GW (G0W0@PBEsol) gives AlAs a theoretical band gap E<sub>g</sub> of 1.98 eV. Experiment gives it a band gap of 2.17 eV (300 K). DFT-HSE06 gives La3SbS3 (space group Cc) a theoretical band gap E<sub>g</sub> of 1.26 eV. DD-r²SCANH with spin-orbit coupling predicts that rhombohedral InGaSe<sub>2</sub> (space group R3m) has a theoretical band gap E<sub>g</sub> of 1.56 eV. DFT-PBEsol predicts that tetragonal Ti<sub>2</sub>HfC<sub>2</sub>N (space group I4mm) has a theoretical band gap E<sub>g</sub> of 0.00 eV. r²SCAN, of the electrons alone, at long wavelengths predicts that orthorhombic LiZr<sub>2</sub>N<sub>3</sub> (space group Cmcm) has a refractive index of 2.745 and a birefringence Δn of 0.221. r²SCAN+rVV10 gives monoclinic PtBi<sub>2</sub> (space group C2/m) a crystal density of 13.29 g cm⁻³, an atomisation energy per atom of 3.95 eV/atom and a N(E<sub>F</sub>) of 0.357 per eV per atom. Measurements on PtBi2 (pyrite, Pa-3) find a density of 13.526 g/cm³ (298 K). r²SCAN+rVV10, averaged at 300 K predicts that orthorhombic PbBi<sub>2</sub>S<sub>4</sub> (space group Imma) has an avg. m<sub>h</sub>* of 0.11 m₀. DFT-PBE predicts that Dy3Pt5Al (space group P-62m) has a crystal density of 14.20 g cm⁻³, an energy relative to competing phases of 21 meV/atom and a N(E<sub>F</sub>) of 0.46 per eV per atom. DFT-r2SCAN gives triclinic Sc<sub>4</sub>Fe<sub>2</sub>AlSi<sub>3</sub> (space group P-1) a crystal density of 3.93 g cm⁻³, an energy relative to competing phases of 50 meV/atom, an atomisation energy per atom of 4.91 eV/atom and a N(E<sub>F</sub>) of 0.57 per eV per atom. DFT-r2SCAN predicts that orthorhombic AgTcO<sub>4</sub> (space group Pmn2<sub>1</sub>) has a formation energy of -1.20 eV/atom. DFT-PBEsol gives Heusler ScNi<sub>2</sub>In (remark: without LO-TO splitting) a maximum zone-center phonon frequency (no LO-TO splitting) of 247 cm-1. r²SCAN, averaged at 300 K gives LiNbO3-type ZnSnO<sub>3</sub> (space group R3c) an avg. m<sub>h</sub>* of 3.38 m₀. DFT-PBE gives hexagonal Hf<sub>2</sub>OS (space group P6<sub>3</sub>/mmc) a formation energy of -1.65 eV/atom. r²SCAN+rVV10 gives Cs2NaLuF6 (space group Fm-3m) a mean atomic volume of 17.6 Å³ per atom. rev-vdW-DF2 gives monoclinic ThTe<sub>2</sub>Br<sub>2</sub> (space group C2/m) a mean atomic volume of 34.2 Å³ per atom. DFT-PBEsol gives YLi5 (space group P6/mmm) a mean atomic volume of 21.5 Å³ per atom. r²SCAN+rVV10 gives tetragonal Cs<sub>3</sub>MgCl<sub>5</sub> (space group I4/mcm) a formation energy of -2.33 eV/atom. DFT-PBEsol predicts that D022 NbAl<sub>3</sub> has a density of states within about 0.2 eV of the Fermi energy of 0.133 states/eV per atom, a Hill-averaged shear modulus G<sub>H</sub> of 110.8 GPa, an aggregate Young's modulus Y (VRH) of 260.4 GPa, an elastic stiffness constant C<sub>11</sub> of 258.4 GPa, an elastic stiffness constant C<sub>12</sub> of 101.2 GPa and an elastic stiffness constant C<sub>13</sub> of 50.41 GPa. DFT-PBE gives cubic RuIr<sub>3</sub> (space group Pm-3m) a mean atomic volume of 14.3 Å³ per atom. r²SCAN, of the electrons alone, at long wavelengths gives monoclinic HgPt<sub>4</sub>S<sub>5</sub> (space group P2/c) a birefringence Δn of 0.639 and a refractive index of 3.526. DFT-r2SCAN predicts that tetragonal LiAuIn<sub>4</sub> (space group I4/mcm) has a solar absorptivity of a planar surface of 26 %, a Q<sub>LSP</sub> (−ε′/ε″) at 300 nm of 1.85, a reflectivity R(λ = 300 nm) of 75 % and a visible light transmission (VLT) at 10 nm film thickness of 15 %. DFT-PBE predicts that NiAs-type RhBi (space group P6<sub>3</sub>/mmc) has a density of states within about 0.2 eV of the Fermi energy of 0.664 states/eV per atom, an average v<sub>F</sub> of 6.325 10⁵ m/s, a directionally averaged bare plasma frequency of 6.062 eV, a ħω_p,ab of 6.362 eV, a c-axis unscreened plasma energy of 5.412 eV and a direction-averaged ρλ of 9.336 10⁻¹⁶ Ω m². DFT-r2SCAN gives rhombohedral BaTa<sub>2</sub>O<sub>3</sub>(AsO<sub>4</sub>)<sub>2</sub> (space group R-3m) a formation energy of -2.44 eV/atom. DFT-r2SCAN gives orthorhombic CeTaO<sub>4</sub> a formation energy of -3.48 eV/atom. DFT-r2SCAN gives tetragonal ZrGaAlSi (space group I4/mmm) a crystal density of 5.38 g cm⁻³, an atomisation energy per atom of 4.61 eV/atom and a N(E<sub>F</sub>) of 0.256 per eV per atom. r²SCAN+D4 gives monoclinic YCI (space group C2/m) a net spin moment of 0.00 μ_B/atom. DFT-r2SCAN predicts that orthorhombic Y<sub>3</sub>Pt<sub>2</sub>Sn<sub>3</sub> (space group Cmcm) has a crystal density of 8.99 g cm⁻³, an energy relative to competing phases of 20 meV/atom, an atomisation energy per atom of 5.27 eV/atom and a N(E<sub>F</sub>) of 0.29 per eV per atom. r²SCAN+rVV10 predicts that tetragonal LaIr<sub>2</sub>Al<sub>2</sub>B (space group P4/mmm) has a formation energy of -0.71 eV/atom. GLLB-SC predicts that tetragonal AlB<sub>2</sub>N<sub>3</sub> (space group I-4m2) (biaxially strained by +0.5% in the (100) plane) has a theoretical E<sub>g</sub> (direct) of 5.736 eV. DFT-r2SCAN predicts that monoclinic Ho<sub>5</sub>In<sub>3</sub> (space group C2/m) has a crystal density of 8.54 g cm⁻³, an energy relative to competing phases of 13 meV/atom and a N(E<sub>F</sub>) of 0.85 per eV per atom. DFT-HSE06 gives orthorhombic PbGeS<sub>2</sub> (space group Pmc2<sub>1</sub>) a theoretical direct band gap of 1.81 eV. DFT-r2SCAN gives antifluorite Na<sub>2</sub>Te (uniaxial strain ∥ [001]: -2%) a mean atomic volume of 31.6 Å³ per atom. When unstrained Na2Te (Fm-3m) is measured, the volume is 32.42 Å³/atom (diffraction).